DFT results

Q: What does r²SCAN give for Ba₇Cl₂F₁₂ in P6̄, #174 (at 300 kelvin)?
A: The ω at 50% κph accumulation (100 nm grains) is 41 1/cm and the ω at 90% κph accumulation (100 nm grains) is 112 1/cm.

Task: estimate the r²SCAN shifted to the HSE06 gap with spin–orbit coupling result for wurtzite ZnTe.
Answer: long-wavelength limit of the optical refractive index n∞ 2.71, clamped-ion dielectric permittivity ε(∞) 7.33, index of refraction at 589 nm 3.00, optical birefringence (λ → ∞) 0.025, Δn at 589 nm 0.027 and direct absorption onset at α = 1 μm⁻¹ 2.19 eV
In experiments on ZnTe (F-43m), the refractive index is 3.1 (300 K, near the band gap, on its long-wavelength side) and the electronic permittivity is 7.28.

Task: estimate the r²SCAN result for TiPdF₆ in R3̄, #148.
Answer: C11 44.7 GPa, C12 -8.6 GPa, C13 20.1 GPa, C33 62.1 GPa, C44 40.1 GPa and C14 -20.1 GPa

Q: What does r²SCAN+rVV10 give for HfPuK₂Te₄ in P2/m, #10?
A: The electron occupation of the 3p subshell per potassium atom is 6.0, the centroid of the occupied K 3p PDOS (EF = 0) is -15.30 eV, the electron occupation of the 6d subshell per plutonium atom is 2.1, the electron occupation of the 5f subshell per plutonium atom is 5.6, the centroid of the occupied Pu 5f PDOS (EF = 0) is -0.87 eV and the electron occupation of the 5d subshell per hafnium atom is 2.7.

Q: What does r²SCAN, with independent particles give for CoMnSi₄ in I4/m, #87?
A: The film k at 193 nm is 3.08, the n_film(193 nm) is 1.69 and the layer thickness d (OD = 3, λ = 193 nm) is 34 nm.

Q: What does r²SCAN+rVV10 give for Y₆Te₃Se₂ in R3̄m, #166?
A: The electron occupation of the 4d subshell per yttrium atom is 2.2, the centroid of the occupied Y 4d PDOS (EF = 0) is -2.97 eV, the electron occupation of the 5s subshell per tellurium atom is 1.6, the centroid of the occupied Te 5s PDOS (EF = 0) is -12.95 eV, the electron occupation of the 5p subshell per tellurium atom is 4.5 and the centroid of the occupied Te 5p PDOS (EF = 0) is -4.63 eV.

Q: What does r²SCAN give for Au₂Pt₄Pd in Cmmm, #65?
A: The minimum palladium–platinum bond distance d_min is 2.76 Å, the Au–Au nearest-neighbor distance is 2.78 Å and the Pt–Pt nearest-neighbor distance is 2.78 Å.

Task: estimate the r²SCAN result for MnRh12Ir3 in P4/mmm.
Answer: modulus of the Mn atomic spin moment with SO coupling 3.77 μB